DFT results

According to GGA-PBEsol, the orthorhombic WP(0 1 0) surface (8.1 Å film) has a density of states within about 0.2 eV of the Fermi level of 0.619 states/eV per atom.
At the r²SCAN level, NbPd6Bi (space group P4/mmm) shows a resistivity times mean free path along worst axis of 15.4 ×10⁻¹⁶ Ω m².
At the HSE level, Ba3ZrS5 (space group I4/mcm) shows an electronic permittivity of 5.07, a refractive index of 2.25, a birefringence of 0.047, a reflectance below the gap of 0.148 and an electronic polarisability of 35.3 Å³ per formula unit.
At the HSE level, Si incorporated on the Ga sublattice complexed with a N vacancy in wurtzite GaN (space group P6_3mc) (remark: Si_Ga–v_N(+4) may not be converged) shows a net spin moment (charge +4) of 0 μB.
According to r²SCAN, monoclinic Sr2Cu2ZrS5 (space group C2/m) has an electronic permittivity of 7.83, an ionic permittivity of 17.7, a refractive index of 2.80, a birefringence of 0.450, a reflectance below the gap of 0.224 and an electronic polarisability of 34.3 Å³ per formula unit.
According to r²SCAN, CaMg2Bi2 (space group P-3m1) (at 2 GPa) has a lowest optical phonon at the zone centre (negative if imaginary) of 62.54 cm⁻¹, a mean lattice thermal conductivity at 300 K of 6.533 W/(m K), a lattice thermal conductivity across the c axis at 300 K of 6.441 W/(m K), a lattice thermal conductivity along the c axis at 300 K of 6.717 W/(m K) and a mean lattice thermal conductivity at 300 K with a single isotope of each element of 6.569 W/(m K). Measurements on CaMg2Bi2 (P-3m1) at ambient pressure find a thermal conductivity of 2.91 W/(m K) (polycrystal, 295 K, less the electrons' part, measured total less Wiedemann-Franz electronic part). Measurements on CaMg2Bi2 (P-3m1) at ambient pressure find a thermal conductivity of 2.9 W/(m K) (polycrystal, 302 K, less the electrons' part).
At the HSE level, C incorporated on the O sublattice complexed with Ta incorporated on the Hf sublattice in m-HfO2 (remark: the host may rearrange around C_O–Ta_Hf(+5); C_O–Ta_Hf(+5) may not be converged) shows a net spin moment (charge +5) of 0 μB.
At the r²SCAN level, tetragonal SrCu2(BO3)2 (space group I-42m) shows a mean on site force constant (Sr) of 100 N/m, a mean on site force constant (Cu) of 255 N/m, a mean on site force constant (B) of 625 N/m and a mean on site force constant (O) of 331 N/m.
At the HSE level, tetragonal Zr2Pt2GaSb (space group I-42d) shows a calculated band gap of 1.41 eV.
At the r2SCAN+rVV10 level, a neutral Sb vacancy in rhombohedral InSbSe2 (space group R-3m) (Sb-rich) shows a defect formation energy of -0.19 eV.
At the r²SCAN level, NaAlSe2 (space group I4/mcm) shows an electron mass (in the ab plane) of 0.23 m_e and an electron mass (along c) of 0.21 m_e.
According to HSE, spinel Na2WO4 has a net moment of 0.00 μB per atom.
At the r²SCAN level, tetragonal CaPdGaGe2 (space group I4mm) shows a states at the Fermi level per eV per atom of its element (Ca 3d) of 0.21, a states at the Fermi level per eV per atom of its element (Pd 4d) of 0.15, a states at the Fermi level per eV per atom of its element (Ga 4s) of 0.050, a states at the Fermi level per eV per atom of its element (Ga 4p) of 0.30, a states at the Fermi level per eV per atom of its element (Ge 4s) of 0.042 and a states at the Fermi level per eV per atom of its element (Ge 4p) of 0.23.
According to HSE, tetragonal TaVSi2As2 (space group P4mm) has a bulk modulus of 172 GPa.
According to r²SCAN, triclinic Ba2WN3 (space group P-1) has an elastic constant (C44) of 36.4 GPa, an elastic constant (C55) of 28.6 GPa, an elastic constant (C66) of 24.2 GPa, an elastic constant (C14) of 3.5 GPa, an elastic constant (C15) of -4.2 GPa and an elastic constant (C16) of -5.6 GPa.
According to HISS, a thin film exposing the (11-20) face of Zr3O (about 11 Å thick) has a calculated band gap of 0.00 eV.
At the HSE06 + SOC level, p-type conduction in trigonal InGeTaO6 (space group P-31c) shows a highest power factor over relaxation time (300 K) of 25 ×10¹⁰ W/(m K² s) and a highest power factor over relaxation time (600 K) of 34 ×10¹⁰ W/(m K² s).
According to r2SCAN shifted to the HSE06 gap, orthorhombic Sr2DyCu2GaO7 (space group Ima2) has a refractive index at long wavelengths of 2.11, an electronic permittivity of 4.44, a refractive index at 589 nm of 2.23, a birefringence at long wavelengths of 0.314, a birefringence at 589 nm of 0.439 and a Abbe number of 10.
At the r2SCAN+rVV10 level, trigonal Ca2SCl2 (space group P-3m1) shows a volume of 25.4 Å³ per atom.
At the r²SCAN level, trigonal Sr2Al2TiGeO6(BO3)2 (space group P-3) shows a volume of 11.7 Å³ per atom.
At the r2SCAN+U+rVV10 level, trigonal RbSrVCl6 (space group P312) shows an energy above hull of 74 meV/atom and a density of 2.56 g/cm³.
At the r²SCAN level, orthorhombic LiInS2 shows a shear modulus of 17.7 GPa, a Young's modulus of 46.2 GPa, a Poisson ratio of 0.31, a density of 3.37 g/cm³, a hydrostatic bulk modulus of 39.6 GPa and a universal anisotropy index of 0.15. In the lab, it shows a density of 3.54 g/cm³ (orthorhombic).
At the r²SCAN level, tetragonal Al11S16 (space group P-4m2) shows a plasma frequency of 2.23 eV, a rms Fermi velocity of 5.62 ×10⁵ m/s, a resistivity times mean free path of 56.1 ×10⁻¹⁶ Ω m², a lowest plasma frequency of 2.03 eV, a highest plasma frequency of 2.32 eV and a resistivity times mean free path along best axis of 51.8 ×10⁻¹⁶ Ω m².
According to r2SCAN with HSE06 band edges, Au vacancy in SrAu2O4 (space group I41/a) has a zero phonon line (hole capture at charge -1) of 1.71 eV.
According to r²SCAN, orthorhombic MgIn2SnN4 (space group Pmm2) has an energy of formation of -0.16 eV per atom.
According to Stillinger-Weber (force field), trigonal Cd3Hg3Se5Te (space group P3m1) (-0.5% biaxial strain in the (10-10) plane) has an energy relative to the unstrained cell of 0.399 meV/atom and a mean in-plane stress, positive in tension of -0.446 GPa.
According to r²SCAN, cubic PtIn8O8 (space group Fm-3m) has an energy above hull of 0.0 meV/atom, a cohesive energy of 4.37 eV/atom, a density of 7.64 g/cm³ and a formation energy with spin-orbit coupling of -1.568 eV/atom.
According to r2SCAN+rVV10, cubic SnSe2 (space group Fd-3m) (remark: with most of the surface rearranged) has a mean surface energy of the equilibrium shape of 0.42 J/m², a flatness of the equilibrium shape of 1, an elongation of the equilibrium shape of 1, a sphericity of the equilibrium shape of 0.97 and a formation energy of a 5 nm particle of -0.350 eV per atom.
According to HSE, the tetragonal Co2ZnAl3(1 0 1) surface (space group P4/mmm) (8.2 Å film) has a density of states within about 0.2 eV of the Fermi level of 0.306 states/eV per atom, a spin polarisation near the Fermi level of -9.60 % and a largest spin moment on one atom of 1.702 μB.
According to r²SCAN, HfAl2Ge (space group I4/mmm) has a nearest neighbours (Al–Al) of 2.73 Å and a nearest neighbours (Hf–Ge) of 2.73 Å.
At the DSH level, BSe (space group P-3m1) shows a calculated smallest direct gap of 4.365 eV.
At the r²SCAN level, a neutral Zr antisite on the Ni site in monoclinic Zr2NiS4 (space group Cm) (35-atom cell, from the pure elements) shows a defect formation energy of 0.02 eV.